First-principles data

According to GGA-PBE, NiLi2Sb in No. 216 has a volume of 14.5 Å³/atom.
At the SevenNet-l3i5+D3(BJ) (machine-learned potential) level, a 2D slab of ordered W0.5Mo0.5S2 in No. 59 (3 layers) shows a cleavage energy of 0.56 J/m2.
According to r²SCAN, Bi2AuLiNa4 in No. 187 has a formation energy of -0.48 eV/atom.
According to GGA-PBE, Pd3Ga in Pm-3m has a formation energy of -0.45 eV/atom.
At the PET-OMAD-S (machine-learned potential) level, zinc blende InP in No. 216 (+1.5% biaxial strain in the (111) plane) shows an energy relative to the unstrained cell of 4.756 meV/atom and a mean in-plane stress, positive in tension of 1.971 GPa.
According to GGA-PBEsol, cubic BaZrO3 in Pm-3m (-2.4% uniaxial strain along [110]) (remark: doubtful) has a hole mass (harmonic mean over directions) of 1.171 m_e.
At the HSE06@PBE level, ordered BeSe0.5S0.5 in No. 115 (1 + 1 superlattice) shows a computed band gap of 3.36 eV.
At the GGA-PBE level, BaRuPF in P4/nmm shows a volume of 19.8 Å³/atom.
According to HSE, CuLaOTe in No. 129 has a magnetic moment of 0.00 μB/atom.
According to r2SCAN+rVV10, WRaOS3 in No. 1 has a density of 5.47 g/cm³, an energy above competing phases of 66 meV/atom and a cohesive energy of 5.28 eV/atom.
According to HSE, TiSi2O6 in C222 has a computed widest gap near the Fermi level of 6.030 eV and a computed gap between filled and empty levels of 6.030 eV.
According to r²SCAN, Sb2O3 in No. 14 has a density of 5.46 g/cm³, an energy above competing phases of 24 meV/atom and a cohesive energy of 4.10 eV/atom. As measured, Sb2O3 (phase not stated) has a density of 5.67 g/cm³ (printed as specific gravity) and a cohesive energy of 4.0547 eV per atom (0 K).
At the r2SCAN+rVV10 level, Mo5Cs3S10F3 in No. 5 shows a magnetic moment of 0.00 μB/atom.
At the r²SCAN level, Ti3Nd2O9 in No. 12 shows a density of 5.55 g/cm³ and an energy above competing phases of 12 meV/atom.
At the r2SCAN+rVV10 level, Y7C3OI6 in No. 51 shows a formation energy of -1.49 eV/atom.
At the GGA-PBE level, hcp La in No. 194 shows a density of states within about 0.2 eV of the Fermi level of 1.842 states/eV per atom.
At the r2SCAN+rVV10 level, chalcopyrite In0.5Al0.5As shows a volume of 25.2 Å³/atom.
At the r2SCAN+U level, CoK3O4 in No. 217 shows a magnetic moment of 0.00 μB/atom.
At the GGA-PBE level, bcc Nb shows a density of states within about 0.4 eV of the Fermi level of 1.393 states/eV per atom.
According to PBEsol, for the best-conducting or the mean polarisation, SnGa2Pt2 in No. 164 (wavelength: 633, thickness: 10) has an energy of the lowest plasmon for the best-conducting or the mean polarisation of 13.12 eV.
According to GGA-PBEsol, SiO2 in No. 15 (-1.6% biaxial strain in the (010) plane) has a computed band gap of 5.50 eV. When unstrained SiO2 (amorphous) is measured, the band gap is 9.3 eV (photoconductivity).
At the r²SCAN level, ZnBeS2 in I-42d shows a magnetic moment of 0.00 μB/atom.
According to PET-OMAD-S (machine-learned potential), AgNaCl2 in No. 123 has a volume of 20.8 Å³/atom.
At the GGA-PBEsol level, W2TiCN2 in No. 187 shows a resistivity times mean free path, ρλ (in the basal plane) of 18.72 10⁻¹⁶ Ω m², a resistivity times mean free path, ρλ (along c) of 104.0 10⁻¹⁶ Ω m², a Poisson's ratio (Hill average) of 0.204, a longitudinal speed of sound in a polycrystal of 7.547 km/s, a transverse speed of sound in a polycrystal of 4.601 km/s and an elastic Debye temperature of 704.1 K.
According to r2SCAN+rVV10, Lu3H2Te3F in No. 189 has a volume of 18.7 Å³/atom.
According to GGA-PBE, TlOs2O6 in Fd-3m has a computed band gap of 0.00 eV.
At the r²SCAN level, Sb substituting for Sn in Ag3Zn3CdSn in Pmm2 (1 in 4) (remark: doubtful: it includes the strain energy of another functional's geometry) shows a substitution energy of 0.14 eV.
At the r2SCAN+rVV10 level, CsCuMgTe2 in I-4m2 shows a magnetic moment of 0.00 μB/atom.
According to GGA-PBEsol, cubic BAs (remark: without LO-TO splitting) has a highest zone-center phonon of 691 cm-1. As measured, it has a highest zone-centre phonon of 698 cm⁻¹ (zinc blende, single crystal, 294 K, Raman spectroscopy).
At the r2SCAN+rVV10 level, YLa3Cs2Cl14 in No. 11 shows a density of 3.48 g/cm³, an energy above competing phases of 23 meV/atom and a cohesive energy of 4.59 eV/atom.
At the GGA-PBE level, Ni3Lu in No. 166 shows a density of 10.38 g/cm³, an energy above competing phases of -10 meV/atom, a cohesive energy of 5.04 eV/atom and a states at Fermi level of 1.11 per eV per atom.
According to GGA-PBEsol, the (100) surface of EuMnCoAs2 in I-4m2 (3.9 Å film) (remark: doubtful) has a magnetic moment of 1.81 μB/atom.